[HSE06] SrNiF₅ (space group #14): max abs(m) in Ni atomic spheres = 0.86 μ_B
[HSE06] LiMnInCl₆ (space group #102): max abs(m) in Mn atomic spheres = 4.50 μ_B
[HSE06] Y3VO6 (space group Cmc21): max abs(m) in V atomic spheres = 1.42 μ_B
[HSE06] Ca2RhZrO6 (space group P21/c): max abs(m) in Rh atomic spheres = 0.58 μ_B
[HSE06] Ce₂InBr₈ (space group #12): max abs(m) in Ce atomic spheres = 1.00 μ_B, max abs(m) in In atomic spheres = 0.29 μ_B
[HSE06] perovskite ScVO₃: max abs(m) in V atomic spheres = 1.51 μ_B
[HSE06] Ba₃GaI₂ (space group #12): max abs(m) in Ga atomic spheres = 0.30 μ_B
[HSE06] (NH4)2Fe3(P2O7)2·2H2O (space group P21/c): max abs(m) in Fe atomic spheres = 3.53 μ_B
[HSE06] KCrAs₂O₇ (space group #2): max abs(m) in Cr atomic spheres = 2.46 μ_B
[HSE06] Ga₂V₃O₈ (space group #15): max abs(m) in V atomic spheres = 1.50 μ_B
[HSE06] Y3FeO6 (space group Cmc21): max abs(m) in Fe atomic spheres = 3.77 μ_B, max abs(m) in O atomic spheres = 0.18 μ_B
[HSE06] RbMnI₂Cl (space group #123): max abs(m) in Mn atomic spheres = 4.41 μ_B
[HSE06] Cs₃V₂Cl₉ (space group #194): max abs(m) in V atomic spheres = 1.71 μ_B
[HSE06] Hg3MoF6 (space group C2/m): max abs(m) in Mo atomic spheres = 0.52 μ_B
[HSE06] RaMn(PO₄)₂ (space group #12): max abs(m) in Mn atomic spheres = 2.57 μ_B
[HSE06] MnH₂Se₂O₈ (space group #14): max abs(m) in Mn atomic spheres = 4.26 μ_B
[HSE06] K₃CdNp₂O₉ (space group #164): max abs(m) in Np atomic spheres = 0.98 μ_B
[HSE06] BaAg₂CuF₈ (space group #82): max abs(m) in Cu atomic spheres = 0.81 μ_B
[HSE06] ε-Yb₂S₃: max abs(m) in Yb atomic spheres = 0.98 μ_B
[HSE06] MnGa₂MoO₆ (space group #15): max abs(m) in Mn atomic spheres = 4.24 μ_B, max abs(m) in Mo atomic spheres = 1.08 μ_B
[HSE06] BiSc₆O₁₂ (space group #148): max abs(m) in O atomic spheres = 0.12 μ_B
[HSE06] HgMn₃Cl₈ (space group #166): max abs(m) in Mn atomic spheres = 4.51 μ_B
[HSE06] RbKFeBr₄ (space group #2): max abs(m) in Fe atomic spheres = 3.53 μ_B
[HSE06] NiSeO₂ (space group #1): max abs(m) in Ni atomic spheres = 1.64 μ_B
[HSE06] K₂NaUCl₆ (space group #14): max abs(m) in U atomic spheres = 2.72 μ_B
[HSE06] Na₃Ca(BO₃)₂ (space group #164): max abs(m) in O atomic spheres = 0.12 μ_B
[HSE06] CuMg₃₀NiO₃₂ (space group #123): max abs(m) in Ni atomic spheres = 1.68 μ_B, max abs(m) in Cu atomic spheres = 0.77 μ_B
[HSE06] Ba2NdMoO6 (space group P-1) (remark: 4f moments left out): max abs(m) in Mo atomic spheres = 0.50 μ_B
[HSE06] Gd₂CrSbO₇ (space group #74): max abs(m) in Gd atomic spheres = 6.86 μ_B, max abs(m) in Cr atomic spheres = 2.51 μ_B
[HSE06] LiFe(SO₄)₂ (space group #4): max abs(m) in Fe atomic spheres = 4.10 μ_B [lab value: LiFe(SO4)2 (P21/c): ordered moment = 4.33 μB (for Fe, 1.85 K, neutron powder diffraction)]
[HSE06] NaTlCuCl₆ (space group #5): max abs(m) in Cu atomic spheres = 0.68 μ_B
[HSE06] Na₂Co₃O₆ (space group #12): max abs(m) in Co atomic spheres = 1.05 μ_B